DFT results

compound, space group, case, method, remark, E_form [eV/atom], experiment
C₈H₆N₄, P-1, -, r2SCAN+rVV10, -, 0.13, -
rock-salt HgO, -, I4/mmm starting geometry, GGA-PBEsol, -, -0.27, "HgO (montroydite (red, orthorhombic), Pnma): formation enthalpy -90.83 kJ/mol (298.15 K)"
Au₃CuIn₂, P3m1, -, HSE, doubtful: it includes the strain energy of another functional's geometry, -0.01, -
LiCu₃HfTe₄, P-43m, -, r²SCAN, -, -0.55, -
ZnGa4As4S, R3m, -, PET-OMat-S (machine-learned potential), -, -0.41, -
Ti₅Mo, P-1, -, r²SCAN, -, -0.01, -
CaY3Mg2, P4/mmm, -, r²SCAN, -, -0.02, -
TiMo₂C₂, C2/c, -, r²SCAN, -, -0.41, -
KUI₂Br₈, P-1, -, r2SCAN+rVV10, -, -1.04, -
YAl2B2N5, Imm2, -, GGA-PBEsol, -, -0.97, -
MoFe₃Au₃ZnSn, P4mm, -, r²SCAN, -, 0.01, -
ZrTi3Se8, R-3m, "sheet, 1 layer", HSE06+D3(BJ), doubtful: it includes the strain energy of another functional's geometry, -1.16, -
C₉H₈N₄O₂S, P-1, -, r2SCAN+rVV10, -, -0.03, -
CsRb₂PuCl₈, P2/m, -, r2SCAN+rVV10, -, -2.04, -
TiWCo₅RhAl₄, Pmmm, -, optPBE-vdW, doubtful: it includes the strain energy of another functional's geometry, -0.42, -
CdTe, P4₂/mnm, -, HSE06+D3, -, -0.40, "CdTe (F-43m): formation enthalpy -92.5 kJ/mol (single crystal, 298 K)"
NiAu₇Zn₄, P-1, -, r²SCAN, -, -0.13, -
ScIrRhGa, F-43m, -, RPA@PBEsol, doubtful: it includes the strain energy of another functional's geometry, -0.93, -
ordered Mg₁.₅Zn₀.₅PtSi, P3m1, -, r²SCAN, -, -0.61, -
ordered Mg₀.₄Zn₀.₆S₀.₆Te₀.₄, R3m, -, GGA-PBEsol, -, -0.77, -
Al3NP2, C222, -, GGA-PBEsol, -, -0.68, -
CaY₂Ir₉, R-3m, -, r²SCAN, -, -0.54, -
B2 TlBr, -, -, optB88-vdW, -, -0.89, "formation enthalpy -172.3 kJ/mol (CsCl type, 298 K)"
(YₓLu₁₋ₓ)₂O₃ (x = 0.104), Ia-3, statistically disordered mixed crystal, r²SCAN, -, -3.86, -
HfMoSe₃Te, P3m1, -, rev-vdW-DF2, -, -0.80, -
Ti4InC2P, P-6m2, -, PET-OMat-S (machine-learned potential), -, -0.87, -
BaYPd₈B₂, P6/mmm, -, r²SCAN, -, -0.58, -
FeHf2Ga2, P4/mbm, -, optB88-vdW, doubtful: it includes the strain energy of another functional's geometry, -0.36, -
Heusler Co2FeGe, Fm-3m, -, LAK, -, -0.14, "formation enthalpy -46.39 kJ/mol (powder, 298 K, high-temperature direct synthesis calorimetry)"
W₅Mo₄, I4/mmm, -, r²SCAN, -, 0.01, -
Rb4MgCl6, R-3c, -, r2SCAN+rVV10, -, -2.30, -
ZnBeSn₂N₄, I-4, -, r²SCAN, -, -0.24, -